Simulation summary

* (0 0 1) monoclinic K2OsBr6 surface (space group C2/m), t_film = 11.9 Å: HSE12 calculated band gap 1.91 eV
* Bi4Ru6O19 (space group P1): DFT-HSE06 calculated band gap 0.92 eV
* monoclinic CsRbWS4 (space group P21/m), 300 K: r²SCAN+rVV10 median free path (heat carriers) 8.8 nm, median speed (heat carriers) 1.4 km/s, median lifetime (heat carriers) 5.7 ps
* aluminum arsenide (110) (F-43m) covered by RbHgF3 (110) (Pm-3m): r²SCAN+rVV10 work of separation 2.08 J/m², shortest distance across 1.69 Å, interface dipole 0.36 eV
* KRh6B4 (space group P6/mmm): DFT-r2SCAN volume 14.1 Å³ per atom
* orthorhombic V5MoCr6 (space group Cmmm): DFT-r2SCAN resistivity times mean free path along worst axis 9.23 ×10⁻¹⁶ Ω m², spin polarisation of current -20 %
* rhombohedral Mg3Rh4Sb (space group R-3m): DFT-r2SCAN formation energy -0.64 eV per atom
* tetragonal Ag3Sn2Sb (space group P4/mmm): PET-OMat-S (machine-learned potential) (remark: without LO-TO splitting) highest zone-center phonon frequency 97 cm⁻¹
* orthorhombic CsPr(SO4)2 (space group Pnna), 300 K: DFT-r2SCAN median speed (heat carriers along the best direction) 1.5 km/s, median lifetime (heat carriers along the best direction) 5.4 ps
* orthorhombic Mg2Ir2Zn (space group Immm): DFT-r2SCAN elastic constant (C44) 25.8 GPa, elastic constant (C55) 38.2 GPa, elastic constant (C66) 49.9 GPa
* TaTi2S2Se4 (space group P3m1): HSE06+D3(BJ) calculated band gap 0.00 eV
* Pt4Au, (101)-oriented film, ~10 Å thick ({531} of the parent cubic lattice), outermost Pt replaced by Pd: PBEsol+DMFT largest lasting moment of a d shell in the paramagnet 0.080 μB, largest instantaneous moment of a d shell 0.712 μB, mass enhancement of the quasiparticles 1.019
* orthorhombic Cs2Te3 (space group Cmc21), point defect v_Te, on the 8b lattice site at 0.25, 0.33, 0.85: DFT-HSE06 transition level above valence band (+2/+1) 0.28 eV, transition level below conduction band (+2/+1) 0.89 eV, transition level above valence band (+1/0) 0.42 eV, transition level below conduction band (+1/0) 0.75 eV
* rhombohedral Ba3Mn2O8 (space group R-3m): DFT-HSE06 calculated band gap 3.50 eV
* triclinic AuSeO4 (space group P-1), 300 K: r²SCAN+rVV10 cubic forces at classical thermal displacements percent of harmonic 17
* cubic AlS (space group Fm-3m): PET-OMat-S (machine-learned potential) shear modulus (Hill average) 18.46 GPa, Young's modulus (Hill average) 51.79 GPa, elastic constant C11 146.6 GPa, elastic constant C12 60.21 GPa, elastic constant C44 9.57 GPa, Poisson's ratio (Hill average) 0.403
* δ-NbNi3, 600 K: DFT-r2SCAN median free path (heat carriers) 6.4 nm, median speed (heat carriers) 2.5 km/s, median lifetime (heat carriers) 3.2 ps
* CsPuP2S7 (space group P21/c): r²SCAN+rVV10 electrons per atom (filled shells, Cs 5p) 6.0, band centre from the valence band top (filled shells, Cs 5p) -8.29 eV, electrons per atom (filled shells, Pu 6d) 2.0, electrons per atom (filled shells, Pu 5f) 5.3, band centre from the valence band top (filled shells, Pu 5f) -0.65 eV, electrons per atom (filled shells, P 3p) 2.8
* monoclinic CaLaCrTaO6 (space group Pc): r²SCAN+U electrons per atom (filled shells, La 5d) 1.2, band centre from the valence band top (filled shells, La 5d) -5.34 eV, electrons per atom (filled shells, La 4f) 0.2, band centre from the valence band top (filled shells, La 4f) -4.32 eV, electrons per atom (filled shells, Cr 3d) 4.4, band centre from the valence band top (filled shells, Cr 3d) -2.00 eV
* monoclinic BaAs2P (space group C2/m): r²SCAN+rVV10 shear modulus 24.6 GPa, Young's modulus 62.3 GPa, Poisson ratio 0.27, density 4.95 g/cm³, hydrostatic bulk modulus 43.9 GPa, universal anisotropy index 0.30
* Ag2CdSiS4 (space group Pmn21), Pd substituting for Cd, 1 in 4: DD-PBE0 (remark: doubtful) calculated widest gap near the Fermi level 1.096 eV [measured: undoped Ag2CdSiS4 (Pmn21): band gap = 2.56 eV (powder, diffuse reflectance)]
* Sn2TeAt2 (space group R-3m): r²SCAN+SOC valence spin splitting 0.00 meV, valence spin splitting coefficient α 0.00 eV Å, conduction spin splitting 0.00 meV, conduction spin splitting coefficient α 0.00 eV Å
* monoclinic Co4MnS8 (space group C2/m), 300 K: DFT-r2SCAN (remark: metallic, and in good metals electrons carry most of the heat; the lattice part leaves out scattering by electrons, so may be too high) lattice thermal conductivity (a) 2.6 W/(m K), lattice thermal conductivity (b) 14 W/(m K), lattice thermal conductivity (c) 9.7 W/(m K)
* Sc(OH)3 (space group R-3): DFT-r2SCAN mean Bader charge (Sc) 2.18 e, mean Bader charge (O) -1.33 e, mean Bader charge (H) 0.61 e
* triclinic Ba16PbCo15O48 (space group P-1): r²SCAN+U bulk modulus 88 GPa
* tetragonal ordered Cd0.25Hg0.25Zn0.5Se (space group P-42m): PET-OMAD-S (machine-learned potential) lowest optical phonon at the zone centre (negative if imaginary) 32.13 cm⁻¹
* Ca2Pd6Ge (space group R-3m): DFT-r2SCAN absorption of a small sphere in water (400 to 700 nm) 16 μm²/μm³, absorption of a small sphere in water (700 to 1350 nm) 5.4 μm²/μm³
* Cu2SiSe4 (space group I-42m): DFT-HSE06 calculated band gap 0.00 eV
* BaSi2O2N2 (space group Pbcn), interstitial H: r²SCAN with HSE06 band edges transition level above valence band (+1/-1) 3.51 eV, transition level below conduction band (+1/-1) 0.92 eV
* monoclinic Fe3Rh2 (space group C2/m): DFT-HSE06 calculated band gap 0.00 eV
* PbSrTi2O6 (space group P4/mmm), at 4 GPa: DFT-r2SCAN volume 11.9 Å³ per atom
* Ca2LaAgSe4 (space group P2/m), electrons: HSE06+SOC highest power factor over relaxation time (300 K) 7.7 ×10¹⁰ W/(m K² s), highest power factor over relaxation time (600 K) 18 ×10¹⁰ W/(m K² s), highest power factor over relaxation time (900 K) 27 ×10¹⁰ W/(m K² s)